Task: estimate the r2SCAN meta-GGA result for a (100) slab of AcPd2Si2 [I4/mmm].
Answer: surface formation energy 1.2 J m-2

Task: estimate the r2SCAN meta-GGA result for RbK7GaSn [P3m1].
Answer: atomic volume 63 Å³ per atom

Experiment gives Si (Fd-3m) at ambient pressure a volume of 20.02 Å³/atom (298 K, diffraction).
Q: What does r2SCAN+rVV10 give for diamond cubic Si [Fd-3m] (at 8 GPa)?
A: The atomic volume is 19 Å³ per atom.

Q: What does r2SCAN+rVV10 give for Tl2CaO2 [R-3m]?
A: The m_e* is 0.79 mₑ.

Q: What does EAM (force field) give for purple plague (AuAl2) [Fm-3m] ((110) biaxial strain, ε = -0.8%)?
A: The min. optical phonon freq. at Γ (imag. as negative) is 158.4 cm-1.

Task: estimate the HSE06+D3 result for CdAlI4 [P-1].
Answer: theoretical smallest direct gap 3.40 eV, ρ 4.85 g/cm3 and E_hull (compound itself excluded from the hull) 17 meV/atom

Task: estimate the HSEsol result for rock-salt barium telluride [Fm-3m] ((001) biaxial strain, ε = +1%).
Answer: theoretical VBM–CBM gap 2.2 eV

Q: What does r2SCAN+rVV10 give for zirconium trichloride (ZrCl3) [C2/m]?
A: The lowest optic-mode frequency ω_opt,min is 78 cm-1 and the frequency of the highest optical mode at the Γ point (LO–TO splitting included) is 366 cm-1.